Calculated properties

At the r2SCAN+U level, Bi2NiTiO6 [P2_1/c, no. 14] shows a shear modulus μ of 71.4 GPa, a Young's modulus of 188 GPa, a Poisson's ratio ν of 0.32, a theoretical density of 8.59 g cm⁻³, a bulk modulus −V(∂P/∂V) of 173 GPa and an elastic anisotropy index Aᵁ of 0.14.

According to DFT-r2SCAN, trigonal lithium sodium sulfate has a shear modulus μ of 25.4 GPa, a Young's modulus of 64.1 GPa, a Poisson's ratio ν of 0.26, a theoretical density of 2.55 g cm⁻³, a bulk modulus −V(∂P/∂V) of 43.5 GPa and an elastic anisotropy index Aᵁ of 0.21. Measurements on NaLiSO4 (P31c) find a density of 2.54 g/cm³ (hexagonal).

According to DFT-r2SCAN, monopotassium phosphoramidate [P2_1/c, no. 14] has a shear modulus μ of 16.9 GPa, a Young's modulus of 43.4 GPa, a Poisson's ratio ν of 0.28, a theoretical density of 2.08 g cm⁻³, a bulk modulus −V(∂P/∂V) of 32.0 GPa and an elastic anisotropy index Aᵁ of 0.58.

At the DFT-r2SCAN level, Mg3MnCoNi [F-43m] shows a shear modulus μ of 46 GPa and a Young's modulus of 113 GPa.

At the DFT-r2SCAN level, Nb6BiSb [Pm-3, no. 200] shows a shear modulus μ of 79.7 GPa, a Young's modulus of 207 GPa, a Poisson's ratio ν of 0.30, a theoretical density of 9.81 g cm⁻³, a bulk modulus −V(∂P/∂V) of 174 GPa and an elastic anisotropy index Aᵁ of 0.34.

At the r2SCAN+rVV10 level, bismuth diselenide [C2/m, no. 12] shows a shear modulus μ of 11.0 GPa, a Young's modulus of 30.7 GPa, a Poisson's ratio ν of 0.39, a theoretical density of 7.10 g cm⁻³, a bulk modulus −V(∂P/∂V) of 47.0 GPa and an elastic anisotropy index Aᵁ of 4.8.

At the DFT-r2SCAN level, Sc3Pt2AuSiSb2 [Imm2, no. 44] shows a shear modulus μ of 55 GPa and a Young's modulus of 144 GPa.

According to r2SCAN+rVV10, MgRh2Bi4 [R-3m, no. 166] has a shear modulus μ of 23.1 GPa, a Young's modulus of 63.3 GPa, a Poisson's ratio ν of 0.37, a theoretical density of 10.5 g cm⁻³, a bulk modulus −V(∂P/∂V) of 79.7 GPa and an elastic anisotropy index Aᵁ of 1.6.

At the DFT-r2SCAN level, BaSrCu2S2F2 [P4mm, no. 99] shows a shear modulus μ of 33.3 GPa, a Young's modulus of 86.2 GPa, a Poisson's ratio ν of 0.29, a theoretical density of 5.28 g cm⁻³, a bulk modulus −V(∂P/∂V) of 70.0 GPa and an elastic anisotropy index Aᵁ of 0.40.

At the r2SCAN+rVV10 level, MgVSe2 [Pmma, no. 51] shows a shear modulus μ of 47 GPa and a Young's modulus of 117 GPa.

According to r2SCAN+rVV10, C24H24CuN6O8S2 [P-1, no. 2] has a shear modulus μ of 11.8 GPa, a Young's modulus of 31.0 GPa, a Poisson's ratio ν of 0.32, a theoretical density of 1.86 g cm⁻³, a bulk modulus −V(∂P/∂V) of 21.4 GPa and an elastic anisotropy index Aᵁ of 7.2.

At the r2SCAN+rVV10 level, copper sulfate [P2_1/m, no. 11] shows a shear modulus μ of 18.8 GPa, a Young's modulus of 46.0 GPa, a Poisson's ratio ν of 0.23, a theoretical density of 3.61 g cm⁻³, a bulk modulus −V(∂P/∂V) of 25.5 GPa and an elastic anisotropy index Aᵁ of 1.3. In the lab, CuSO4 (chalcocyanite, Pnma) shows a density of 3.89 g/cm³ (calculated from the cell, X-ray cell).

According to DFT-r2SCAN, BiSc8S4 [I4/m, no. 87] has a shear modulus μ of 31.3 GPa, a Young's modulus of 83.3 GPa, a Poisson's ratio ν of 0.33, a theoretical density of 4.27 g cm⁻³, a bulk modulus −V(∂P/∂V) of 81.0 GPa and an elastic anisotropy index Aᵁ of 1.7.

At the DFT-r2SCAN level, AgSbS2 [Fd-3m] shows a shear modulus μ of 21 GPa and a Young's modulus of 57 GPa.

At the DFT-r2SCAN level, Hf3Si [I4/mmm, no. 139] shows a shear modulus μ of 51.5 GPa, a Young's modulus of 136 GPa, a Poisson's ratio ν of 0.32, a theoretical density of 12 g cm⁻³, a bulk modulus −V(∂P/∂V) of 123 GPa and an elastic anisotropy index Aᵁ of 7.7.

At the DFT-r2SCAN level, Ba2CrO4 [P2_1/c, no. 14] shows a shear modulus μ of 29 GPa and a Young's modulus of 75 GPa.

At the r2SCAN+rVV10 level, In2GaF5 [C2/c, no. 15] shows a shear modulus μ of 7.5 GPa, a Young's modulus of 20.1 GPa, a Poisson's ratio ν of 0.34, a theoretical density of 4.93 g cm⁻³, a bulk modulus −V(∂P/∂V) of 19.9 GPa and an elastic anisotropy index Aᵁ of 5.8.

According to DFT-r2SCAN, LaYRhGe [Amm2, no. 38] has a shear modulus μ of 35.3 GPa, a Young's modulus of 92.0 GPa, a Poisson's ratio ν of 0.30, a theoretical density of 6.98 g cm⁻³, a bulk modulus −V(∂P/∂V) of 75.7 GPa and an elastic anisotropy index Aᵁ of 0.25.

At the r2SCAN+rVV10 level, CaMg3Te4 [P4/mmm, no. 123] shows a shear modulus μ of 32 GPa and a Young's modulus of 78 GPa.

According to DFT-r2SCAN, Hf3AlC [Cmcm] has a shear modulus μ of 109 GPa, a Young's modulus of 264 GPa, a Poisson's ratio ν of 0.21, a theoretical density of 11 g cm⁻³, a bulk modulus −V(∂P/∂V) of 150 GPa and an elastic anisotropy index Aᵁ of 0.13.

At the DFT-r2SCAN level, Y2Ti2O7 [Cmc21] shows a shear modulus μ of 49.1 GPa, a Young's modulus of 133 GPa, a Poisson's ratio ν of 0.36, a theoretical density of 4.93 g cm⁻³, a bulk modulus −V(∂P/∂V) of 151 GPa and an elastic anisotropy index Aᵁ of 2.4. In the lab, Y2Ti2O7 (Fd-3m) shows a density of 5030 kg/m³ and a bulk modulus of 204 GPa (high-pressure X-ray diffraction).

According to DFT-r2SCAN, Y3HfRh4 [P4/mmm] has a shear modulus μ of 38.0 GPa, a Young's modulus of 104 GPa, a Poisson's ratio ν of 0.37, a theoretical density of 9.23 g cm⁻³, a bulk modulus −V(∂P/∂V) of 131 GPa and an elastic anisotropy index Aᵁ of 0.12.

At the DFT-r2SCAN level, Mg8AgAu2 [Immm] shows a shear modulus μ of 17.5 GPa, a Young's modulus of 47.9 GPa, a Poisson's ratio ν of 0.37, a theoretical density of 5.36 g cm⁻³, a bulk modulus −V(∂P/∂V) of 60.0 GPa and an elastic anisotropy index Aᵁ of 31.

At the DFT-PBEsol level, ordered Zr0.5Ti0.5Si [Pmn2_1, no. 31] shows a shear modulus μ of 101 GPa and a Young's modulus of 249 GPa.

At the DFT-r2SCAN level, MoMn3B4 [Pm, no. 6] shows a shear modulus μ of 183 GPa, a Young's modulus of 438 GPa, a Poisson's ratio ν of 0.20, a theoretical density of 6.97 g cm⁻³, a bulk modulus −V(∂P/∂V) of 241 GPa and an elastic anisotropy index Aᵁ of 0.15.

At the DFT-r2SCAN level, Ca3OSe2 [C2/c, no. 15] shows a shear modulus μ of 28.7 GPa, a Young's modulus of 72.7 GPa, a Poisson's ratio ν of 0.27, a theoretical density of 3.48 g cm⁻³, a bulk modulus −V(∂P/∂V) of 49.9 GPa and an elastic anisotropy index Aᵁ of 0.47.

At the DFT-r2SCAN level, Ba2Ag4GaSn3 [P-4m2] shows a shear modulus μ of 20.9 GPa, a Young's modulus of 55.5 GPa, a Poisson's ratio ν of 0.33, a theoretical density of 7.21 g cm⁻³, a bulk modulus −V(∂P/∂V) of 54.3 GPa and an elastic anisotropy index Aᵁ of 0.31.

At the DFT-r2SCAN level, SrCa3Ag [Cm, no. 8] shows a shear modulus μ of 8.4 GPa, a Young's modulus of 22.2 GPa, a Poisson's ratio ν of 0.32, a theoretical density of 2.74 g cm⁻³, a bulk modulus −V(∂P/∂V) of 19.9 GPa and an elastic anisotropy index Aᵁ of 1.2.

According to DFT-r2SCAN, PtSc6O12 [R-3] has a shear modulus μ of 47.7 GPa, a Young's modulus of 131 GPa, a Poisson's ratio ν of 0.37, a theoretical density of 5.06 g cm⁻³, a bulk modulus −V(∂P/∂V) of 170 GPa and an elastic anisotropy index Aᵁ of 4.9.

At the r2SCAN+rVV10 level, MoO(P2O7) [C2/m, no. 12] shows a shear modulus μ of 43.9 GPa, a Young's modulus of 107 GPa, a Poisson's ratio ν of 0.22, a theoretical density of 3.60 g cm⁻³, a bulk modulus −V(∂P/∂V) of 30.3 GPa and an elastic anisotropy index Aᵁ of 5.6.

At the DFT-r2SCAN level, DyCuPb [P63mc] shows a shear modulus μ of 51.9 GPa, a Young's modulus of 128 GPa, a Poisson's ratio ν of 0.23, a theoretical density of 10.8 g cm⁻³, a bulk modulus −V(∂P/∂V) of 77.8 GPa and an elastic anisotropy index Aᵁ of 0.16.

At the DFT-r2SCAN level, Sr2LaPt9 [R-3m] shows a shear modulus μ of 62.9 GPa, a Young's modulus of 167 GPa, a Poisson's ratio ν of 0.32, a theoretical density of 14.9 g cm⁻³, a bulk modulus −V(∂P/∂V) of 158 GPa and an elastic anisotropy index Aᵁ of 0.17.